## orthorhombic C4H4N2O10V4Zn (Cmcm)
r²SCAN+rVV10 shifted to the HSE06 gap results
theoretical absorption threshold measured from the band-gap energy: 0.05 eV
direct-transition absorption onset at α = 10 × 10⁴ cm⁻¹: 1.67 eV
ideal solar cell efficiency for a 0.5 μm thick absorber with direct absorption only: 28.2 %

## monoclinic Na2PdIn2O6 (C2/m)
r²SCAN + SOC results
bandgap (r2SCAN, SOC included): 2.32 eV

## tetragonal BaMg12 (100) surface (I4/mmm), Mg termination above Mg and 4 Mg
r2SCAN meta-GGA results
work function φ: 3.7 eV

## tetragonal Rh2FeSi (P4/mmm)
r2SCAN meta-GGA results
Rh 4d projected DOS at the Fermi level (states/eV per Rh atom): 0.27
Fe 3d projected DOS at the Fermi level (states/eV per Fe atom): 0.84
Si 3p projected DOS at the Fermi level (states/eV per Si atom): 0.13

## Ni2SiO4 (Fd-3m), +1% biaxial strain in the (001) plane
PBEsol+DMFT results
largest paramagnetic-state d-shell local moment at long times: 1.879 Bohr magnetons
max. d-shell μ_inst: 1.911 Bohr magnetons

## orthorhombic LaNi2Ga (Pmma)
r2SCAN meta-GGA results
mean net atomic charge of La from Bader analysis: 1.36 e
mean net atomic charge of Ni from Bader analysis: -0.45 e
mean net atomic charge of Ga from Bader analysis: -0.47 e

## orthorhombic LaAuIn (Pnma)
r2SCAN meta-GGA results
electron occupation of the 5s subshell per indium atom: 1.2
mean energy of the filled indium 5s states measured from the Fermi level: -5.60 eV
electron occupation of the 5p subshell per indium atom: 2.3
mean energy of the filled indium 5p states measured from the Fermi level: -2.07 eV

## hexagonal ScV6Sn6 (P6/mmm)
r2SCAN meta-GGA results
N(E_F): 0.30 per eV per atom

## Co2FeAl (Fm-3m)
HSE06 hybrid DFT results
remark: doubtful: it includes the strain energy of another functional's geometry
formation energy: -0.5 eV per atom
measured: Co2FeAl (alloy, Pm-3m): formation enthalpy = -90 kJ/mol (298 K, high-temperature direct synthesis calorimetry)

## Ta2Se (P4/nmm), (001) surface
r2SCAN meta-GGA results
work function φ: 3.7 eV

## tetragonal MgAl4Sb5 (I-4)
r2SCAN meta-GGA results
ρ_calc: 4.07 g/cm3
E_hull (compound itself excluded from the hull): 79 meV per atom
E_coh: 3.10 eV per atom
total density of states (TDOS) at E_F: 0.41 per eV per atom

## trigonal SrMnTeO6 (P312)
r²SCAN+U results
ΔE to next VB (same spin): 0.01 eV

## tetragonal ordered InSb0.5P0.5 (I-42d), n-type carriers
r²SCAN + SOC results
remark: The undoped crystal's own electrons and holes change the coefficient by 10 μV/K or more up to 10¹⁸ per cm³ at 900 K, and the second set's often at heavier doping and lower temperature too. Those values hang on the gap, and on giving electrons and holes the same relaxation time. r2SCAN usually makes a gap too narrow. HSE06 gives these bands a gap of 0.69 eV
maximum PF/τ at 600 K with a Seebeck coefficient of at least 100 μV/K in magnitude: 2.0 ×10¹⁰ W/(m K² s)
maximum PF/τ at 900 K with a Seebeck coefficient of at least 100 μV/K in magnitude: 4.6 ×10¹⁰ W/(m K² s)

## tetragonal BaRhAl4Si2 (P4/mmm)
r2SCAN meta-GGA results
electron occupation of the 3p subshell per silicon atom: 3.2
mean energy of the filled silicon 3p states measured from the Fermi level: -3.37 eV

## tetragonal Li2CaCeF8 (I-4)
r2SCAN meta-GGA results
theoretical min. direct gap: 3.06 eV

## monoclinic ScWN3 (P21/m), W_N, 2e site (0.78, 0.25, 0.76)
HSE06 hybrid DFT results
remark: further charges may be stable
E(1+/0) - E_VBM: 1.99 eV
E_CBM - E(1+/0): 0.59 eV